DFT (r2SCAN) predicts that La$_{3}$Ir$_{2}$Ge$_{4}$ (C2/m) has a La 5d PDOS at E$_{F}$ (states/eV/La atom) of 0.60, a La 4f PDOS at E$_{F}$ (states/eV/La atom) of 0.083, an Ir 5d PDOS at E$_{F}$ (states/eV/Ir atom) of 0.50, a Ge 4s PDOS at E$_{F}$ (states/eV/Ge atom) of 0.029 and a Ge 4p PDOS at E$_{F}$ (states/eV/Ge atom) of 0.41.
DFT (r2SCAN) predicts that Au$_{3}$GaSi (Cmcm) has an interband imaginary permittivity ε″ at 3 eV of 8.6 and an interband imaginary permittivity ε″ at 5 eV of 5.8.
r²SCAN+U gives Rb2UCl5F (No. 8) a μ_0M_s of 0.082 T.
r²SCAN + SOC predicts that Hf$_{5}$VFe$_{4}$ (P4/mmm) has a m$_{L}$(V) with spins along the c direction of -0.081 Bohr magnetons and an orbital magnetic moment of vanadium with spins along the a axis of -0.094 Bohr magnetons.
DFT (PBEsol) gives ordered Mg$_{0.5}$Cd$_{0.5}$Pd (Fm$\bar{3}$m) (cell parameters taken from MgPd$_{2}$Cu) a density of states within about 0.2 eV of the Fermi energy of 0.379 states/eV per atom, an avg. Fermi velocity v$_{F}$ of 8.041 10⁵ m/s, a direction-averaged ω$_{p}$ of 7.572 eV and a direction-averaged resistivity scaling figure of merit (ρ$_{0λ}$) of 8.238 10⁻¹⁶ Ω m².
optB86b-vdW gives Ge$_{3}$TeSe$_{2}$ (P$\bar{3}$m1) a ρ$_{calc}$ of 5.49 g/cm^3, a decomposition energy ΔE$_{d}$ (compound minus competing phases) of 21 meV/atom and a DOS(E$_{F}$) of 0.09 per eV per atom.
DFT (r2SCAN) gives Zr4Ru3Pd (Pmmm) (remark: metallic, and in good metals electrons carry most of the heat) a bulk-to-shear modulus ratio of 3.67, a speed of longitudinal sound waves of 5.17 km/s, a transverse acoustic velocity of 2.31 km/s, a mean acoustic wave velocity of 2.61 km/s, a T$_{Debye}$ of 298 K and a minimum phonon thermal conductivity of 0.80 W m-1 K-1.
PET-MAD, by classical dynamics predicts that Cs$_{2}$Mg$_{3}$SnP$_{4}$ (Ibam) (temperature: 1200) has an average linear CTE (300–1200 K, MD with a universal MLIP) of 22.9 ×10⁻⁶ K⁻¹.
DFT (r2SCAN) gives Sr$_{2}$Ir$_{5}$Ga$_{4}$ (Fmmm) an Ir 5d orbital occupancy per atom of 8.2, an occupied Ir 5d band centre relative to E$_{F}$ of -2.31 eV, a Ga 4s orbital occupancy per atom of 1.2, an occupied Ga 4s band centre relative to E$_{F}$ of -6.97 eV, a Ga 4p orbital occupancy per atom of 2.2 and an occupied Ga 4p band centre relative to E$_{F}$ of -3.34 eV.
DFT (PBEsol) predicts that Sr$_{2}$SnPbSi (Pm) (biaxially strained by +2.4% in the (010) plane, cell otherwise fixed) has a frequency of the lowest Γ-point optical mode (negative values denote imaginary frequencies) of 48.50 cm⁻¹.
DFT (r2SCAN) gives SrOs$_{2}$O$_{6}$ (P$\bar{3}$1m) a formation energy per atom of -1.60 eV per atom.
DFT (r2SCAN) predicts that ScRu$_{2}$Al$_{2}$ (P4/mbm) has a nearest-neighbour Ru–Al distance of 2.54 Å and a nearest-neighbour Sc–Al distance of 2.80 Å.
hybrid DFT (HSE06) gives GeSb2Te4 (R3m) a calculated E$_{g}$^dir of 0.21 eV and a calculated band-gap energy (incl. SOC) of 0.00 eV.
DFT (r2SCAN) predicts that Nb$_{6}$SnSb (Pm$\bar{3}$) has a shear modulus G of 63.6 GPa, a Young's modulus E of 170 GPa, a Poisson's ratio ν of 0.34, a ρ$_{calc}$ of 8.94 g/cm^3, a modulus of hydrostatic compression of 176 GPa and a universal anisotropic index of 0.22.
r²SCAN+rVV10 predicts that AgCu$_{2}$NbSe$_{4}$ (P$\bar{4}$2m) has a shear modulus G of 19.0 GPa, a Young's modulus E of 48.2 GPa, a Poisson's ratio ν of 0.27, a ρ$_{calc}$ of 5.55 g/cm^3, a modulus of hydrostatic compression of 35.0 GPa and a universal anisotropic index of 1.0.
r²SCAN+rVV10 predicts that Cs2AuH2 (Cmce) has an interlayer slip barrier per unit area of 0.76 meV Å⁻² and an interlayer sliding barrier (at the harder gap if there are two) of 0.76 meV Å⁻².
r²SCAN shifted to the HSE06 gap gives HoBi2O4I (P4/mmm) a refractive index at 589 nm (E ⊥ c) of 2.59 and a refractive index along the c axis at 589 nm of 2.48.
DFT (r2SCAN) predicts that the (001) surface plane of YRhGe (Pnma) (outermost layer Y, subsurface Ge) has an E$_{vac}$ − E$_{F}$ of 2.69 eV.
DFT (r2SCAN) predicts that Nb$_{5}$Mo$_{4}$ (I4/mmm) has a free-carrier plasma energy without interband screening of 6.93 eV, a lowest principal unscreened plasma frequency of 6.52 eV, a lowest-energy plasmon of 11.07 eV, a localized surface plasmon resonance quality factor −ε$_{1}$/ε$_{2}$ at 633 nm of 0.09, a solar-weighted absorptance of an optically thick sample of 32 % and a luminous transmittance T$_{lum}$ for a 10 nm thin film of 16 %.
DFT (r2SCAN) predicts that PbGe$_{7}$ (I$\bar{4}$2m) (remark: metallic, and in good metals electrons carry most of the heat; the lattice part leaves out scattering by electrons, so may be too high) has a frequency of the lowest Γ-point optical mode (negative values denote imaginary frequencies) of 59.66 cm⁻¹, an average κ$_{L}$ at 300 K of 15.78 W m-1 K-1, a κ$_{lat}$ ⊥ c at 300 K of 16.49 W m-1 K-1, a lattice thermal conductivity in the c direction at 300 K of 14.36 W m-1 K-1 and a lattice thermal conductivity (κ$_{xx}$ + κ$_{yy}$ + κ$_{zz}$)/3 at 300 K with one isotope per element of 16.58 W m-1 K-1.
r²SCAN with HSE06 band edges gives the bismuth vacancy in Bi$_{2}$MgO$_{4}$ (C2/m) (Δμ at the growth limit of lowest defect ΔH$_{f}$) a formation energy at the VBM for charge state -3 of 7.03 eV.
r²SCAN+rVV10 with dielectric-dependent hybrid r²SCAN band edges predicts that the CuBr(100) [F$\bar{4}$3m]/ZnSe(100) [F$\bar{4}$3m] heterointerface, fit 2 (remark: not checked against measurements) has a valence-band offset (CuBr minus ZnSe) of 0.71 eV and a conduction-band offset (CuBr minus ZnSe) of 0.64 eV.
r²SCAN+rVV10 gives Tl$_{4}$Br$_{3}$F$_{2}$ (C2/m) a nearest-neighbour Tl–F distance of 2.39 Å and a nearest-neighbour Tl–Br distance of 3.08 Å.
hybrid DFT (HSE06) gives Cu$_{4}$O$_{3}$ (I4$_{1}$/amd) a size of the largest magnetic moment inside any copper atomic sphere of 0.70 Bohr magnetons and a size of the largest magnetic moment inside any oxygen atomic sphere of 0.14 Bohr magnetons. As measured, Cu4O3 (I41/amd) has an ordered moment of 0.46 μB (single crystal, for Cu, single-crystal neutron diffraction).